{"compound": "AgGaTe2", "space_group": "I-42d", "method": "r2SCAN+rVV10", "conduction-band effective mass [m0]": 0.09}
{"compound": "orthorhombic AlFe₄V₃", "space_group": "Pmmm", "method": "DFT-r2SCAN", "dNN(V–Fe) [angstrom]": 2.48, "dNN(Fe–Al) [angstrom]": 2.54}
{"compound": "triclinic O₁₂Y₄Zr₃", "space_group": "P-1", "method": "DFT-r2SCAN", "hole effective mass at 16° from the a axis [m0]": 2.0, "mh* (20° from c*) [m0]": 4.4, "hole mass mh at 16° off the b-axis [m0]": 7.0}
{"compound": "tetragonal Hg₄S₅Zn", "space_group": "I-4m2", "method": "Stillinger-Weber (force field)", "elastic stiffness coefficient c44 [GPa]": 21.58, "Poisson's ratio (Hill)": 0.363, "longitudinal wave velocity of the polycrystalline aggregate [km s⁻¹]": 3.766, "vt (polycrystal) [km s⁻¹]": 1.749, "Debye temperature (elastic) [K]": 203.4}
{"compound": "rhombohedral Ca₆N₁₄Ta₇", "space_group": "R-3", "system": "(3-1-24) face", "method": "DFT-PBEsol", "vacuum work function [eV]": 2.33}
{"compound": "monoclinic Ba₂Ir₃O₈", "space_group": "C2/m", "system": "-1.2% biaxial strain in the (001) plane", "method": "DFT-r2SCAN", "strain energy [meV atom⁻¹]": 2.401, "⟨σ∥⟩ (tension positive) [GPa]": -1.872}
{"compound": "orthorhombic F₄H₂HfK₂", "space_group": "Amm2", "method": "DFT-PBEsol", "conduction-band effective mass [m0]": 0.96}
{"compound": "hexagonal AlC₂Ti₄Zn", "space_group": "P-6m2", "method": "DFT-r2SCAN", "electric field gradient (EFG) Vzz at zinc nuclei [×10²¹ V/m²]": -11.1, "EFG asymmetry parameter η at the Zn site": 0.00, "Zn quadrupolar coupling magnitude [MHz]": 32.7, "highest-frequency Zn NQR line [MHz]": 9.82, "electric field gradient (EFG) Vzz at aluminum nuclei [×10²¹ V/m²]": -4.45, "EFG asymmetry parameter η at the Al site": 0.00}
{"compound": "fergusonite CeNbO₄", "method": "r2SCAN+U", "largest phonon frequency in the Brillouin zone [1/cm]": 817, "highest long-wavelength LO phonon frequency ωLO [1/cm]": 814, "phonon band centre [1/cm]": 340, "equivalent Debye temperature for the first phonon frequency moment [K]": 652, "maximum phonon gap [1/cm]": 75, "zero-point vibrational energy [meV atom⁻¹]": 63.3}
{"compound": "orthorhombic BaCa₃Ga₂", "space_group": "Cmmm", "method": "DFT-r2SCAN", "stiffness coefficient c44 [GPa]": 10.1, "stiffness coefficient c55 [GPa]": 26.2, "stiffness coefficient c66 [GPa]": 10.6}
{"compound": "orthorhombic CuO₃Se", "space_group": "Pbca", "method": "r2SCAN+U", "mean atomic volume [Å3/atom]": 12.9, "observed": "CuO3Se (P-1): volume = 13.20 Å³/atom (diffraction)"}
{"compound": "GeMn₄S₈", "system": "(001)-cut slab, about 14 Å thick (on the ordered crystal's own axes)", "method": "optB88-vdW", "magnetic moment [Bohr magnetons per atom]": 0.29}